| Formula | Symmetry | System | Functional | Calculated bandgap [eV] | measured |
|---|---|---|---|---|---|
| AgHf2Sc2 | I4/mmm, No. 139 | - | DFT-r2SCAN | 0.00 | - |
| MgMnSe2 | R3m | - | DFT-HSE06 | 3.19 | - |
| Rh3V2Nb | P4/mmm, No. 123 | - | OFR2 | 0.00 | - |
| Pb2MgEu | P4/mmm, No. 123 | - | DFT-r2SCAN | 0.00 | - |
| YbRbI3 | Pnma, No. 62 | - | DFT-HSE06 | 3.13 | - |
| K2CuMnSe4 | Fddd | - | DFT-HSE06 | 0.16 | - |
| C10H12CuN4O6 | P-1, No. 2 | - | r2SCAN+rVV10 | 1.95 | - |
| Ba2AuCu | Fm-3m | - | vdW-DF-cx | 0.00 | - |
| RbPbFeBr5 | C2/c | - | DFT-HSE06 | 3.34 | - |
| AgF2 | Immm, No. 71 | +1.5% biaxial strain in the (010) plane | HSE06+D3(BJ) | 0.00 | unstrained AgF2 (alpha-AgF2, Pbca): band gap = 2.2 eV (ceramic, spectroscopic ellipsometry) |
| C14H14N2O4Zn | P-1, No. 2 | - | DFT-HSE06 | 3.76 | - |
| AlAgSiSe4 | I-4, No. 82 | +1% uniaxial strain along [001] | HISS | 3.37 | - |